DFT-r2SCAN run on PdTa3S6 (space group P63/mcm) finished: sizes of spin moments (with spin-orbit coupling, Pd) = 0.41 μB, net spin moment (with spin-orbit coupling) = 1.03 μB per formula unit
DFT-r2SCAN run on Ba2MnPt4Sn3 (space group P-4m2, no. 115) finished: electrons per atom (filled shells, Sn 5s) = 1.6, band centre from the Fermi level (filled shells, Sn 5s) = -7.61 eV, electrons per atom (filled shells, Sn 5p) = 3.0, band centre from the Fermi level (filled shells, Sn 5p) = -3.13 eV
r2SCAN+rVV10 run on La3CTe2 (space group C2/c, no. 15) finished: mean Bader charge (La) = 1.56 e, mean Bader charge (C) = -2.04 e, mean Bader charge (Te) = -1.32 e
r2SCAN+rVV10 run on InSbTe (space group Pnma, no. 62) finished: shear modulus = 16 GPa, Young's modulus = 39 GPa
DFT-r2SCAN run on K2Te3 (space group Cmc21) finished: electronic permittivity by r2SCAN = 10.63
DFT (LDA) run on Hf3Te2Se (space group R32) finished: shear modulus (Hill average) = 72.04 GPa, Young's modulus (Hill average) = 181.6 GPa, elastic constant C11 = 176.4 GPa, elastic constant C12 = 76.53 GPa, elastic constant C13 = 106.2 GPa, elastic constant C33 = 229.7 GPa
r2SCAN+rVV10 run on I41md TaP(103) on R-3m KSmS2(10-14), fit 2 finished: shortest distance across = 2.57 Å, interface dipole = 1.26 eV
PET-OMat-S (machine-learned potential) run on TiPdGe (space group P-62m, no. 189), +2% uniaxial strain along [1-100], other dimensions held finished: energy relative to the unstrained cell = 4.040 meV/atom, uniaxial stress, positive in tension = 3.965 GPa
DFT-r2SCAN run on Y2Pd2B2CN (space group P4mm, no. 99) finished: plasma frequency = 4.67 eV, rms Fermi velocity = 6.08 ×10⁵ m/s, resistivity times mean free path = 14.3 ×10⁻¹⁶ Ω m², lowest plasma frequency = 4.41 eV, highest plasma frequency = 5.13 eV, resistivity times mean free path along best axis = 12.3 ×10⁻¹⁶ Ω m²
DFT-r2SCAN run on BaAgIn2Ge (space group I4mm) finished: nearest neighbours (Ag–Ge) = 2.64 Å, nearest neighbours (Ag–In) = 2.85 Å, nearest neighbours (Ba–Ge) = 3.53 Å
r2SCAN with HSE06 band edges run on SrGa2O4 (space group P21, no. 4), gallium-on-strontium antisite, site 2a at 0.2 0 0.04, in the growth that favours it most finished: formation energy with Fermi level at valence band top (charge +1) = -1.07 eV, formation energy with Fermi level at valence band top (charge 0) = 2.26 eV, formation energy with Fermi level at valence band top (charge -1) = 5.82 eV
DFT-r2SCAN run on MnFe6Ge6 (space group P6/mmm, no. 191) finished: bulk modulus = 125 GPa
DFT-r2SCAN run on KLuW2O8 (space group C2/c) finished: bulk over shear modulus = 2.86, longitudinal sound speed = 4.49 km/s, transverse sound speed = 2.19 km/s, mean sound speed = 2.47 km/s, Debye temperature = 313 K, minimum lattice thermal conductivity = 0.90 W/(m K) [experimental value: Debye temperature = 303 K (calorimetric, T^3 term of the low-temperature heat capacity)]
DFT-r2SCAN run on ScTi2Co3 (space group P4/mmm, no. 123) finished: tensile strain at the peak stress = 28 %, ideal tensile strength along c = 27.1 GPa
DFT-HSE06 run on tetragonal Cu2S finished: volume = 15.1 Å³/atom [experimental value: volume = 15.02 Å³/atom (diffraction)]
r2SCAN+rVV10 shifted to the HSE06 gap run on Fr2NaAmBr6 (space group Fm-3m, no. 225) finished: refractive index at long wavelengths = 1.74, electronic permittivity = 3.02, refractive index at 589 nm = 1.78, onset of direct absorption at 1 per μm = 2.65 eV, theoretical onset above band gap = 0.13 eV, onset of direct absorption at 10 per μm = 6.20 eV
DFT-PBEsol run on Li2SrCaAs2 (space group P-3m1, no. 164) finished: theoretical smallest direct gap = 1.212 eV
DFT-r2SCAN run on CaAu11Si (space group C2/m, no. 12) finished: nearest neighbours (Au–Si) = 2.46 Å, nearest neighbours (Au–Au) = 2.74 Å, nearest neighbours (Ca–Au) = 3.31 Å
a dielectric-dependent hybrid + spin-orbit coupling run on β-Al0.5In0.5GaO3/β-Al1.5In0.5O3 on β-Al1.5In0.5O3(010) (remark: this method failed a lab check: barrier for holes) finished: hole barrier from the first layer into the second = 0.489 eV
DFT-r2SCAN run on Y2IrGa (space group P4/mmm, no. 123) finished: permittivity at 633 nm (ε1) = 2.0, permittivity at 633 nm (ε2) = 14
r2SCAN+rVV10 shifted to the HSE06 gap run on CrGeS3 (space group P21/m, no. 11) finished: refractive index at long wavelengths = 3.50, electronic permittivity = 12.3, refractive index at 589 nm = 4.94, birefringence at long wavelengths = 0.490, birefringence at 589 nm = 1.500, onset of direct absorption at 1 per μm = 1.32 eV
PET-OMat-S (machine-learned potential) run on Zr2VCN2 (space group Cm, no. 8) finished: volume = 11.6 Å³/atom
DFT-r2SCAN run on Ti2MoAl5 (space group Pmmm) finished: volume = 15.5 Å³/atom
derived from perturbation theory for the dielectric response (r2SCAN) run on V7SbO20 (space group P1, no. 1) finished: largest principal refractive index = 2.92, largest principal Born charge of V = 7.95 e